crystal & symmetry & case & experiment & functional & volume per atom [Å3/atom] \\
\hline
Fe$_2$O$_3$H$_3$Cl & Pm & - & Fe2O3H3Cl (Pnma): volume = 11.50 Å³/atom (293 K, diffraction) & r2SCAN+rVV10 & 10.8 \\
NaAgH2 & I-42d & - & - & r²SCAN & 13.1 \\
MoTiN & I4$_1$md & - & - & optB88-vdW & 12.1 \\
MoPt2-type Ni$_2$V & - & - & volume = 11.57 Å³/atom (diffraction) & PET-OMAD-S (machine-learned potential) & 11.0 \\
Al & Fm-3m & -2% uniaxial strain along [001] & unstrained Al (Fm-3m): volume = 16.41 Å³/atom (diffraction) & GGA-PBEsol & 16.0 \\
B11 ZrAg & P4/nmm & at 9 GPa & ZrAg (P4/nmm) at ambient pressure: volume = 19.85 Å³/atom (diffraction) & r²SCAN & 18.7 \\
SnAgTm & P$\bar{6}$2m & - & - & r²SCAN & 22.8 \\
TiRh$_2$Si & Pnma & - & - & GGA-PBE & 14.5 \\